{"formula": "calcite-type AlBO3", "sg": "R-3c, rhombohedral", "xc": "r2SCAN, Reuss's bound at 300 K", "bulk modulus (Reuss bound) at 300 K calculated with r²SCAN [GPa]": 211.8, "experiment": "bulk modulus 207.2 GPa (synchrotron powder XRD in a diamond anvil cell at room temperature)"}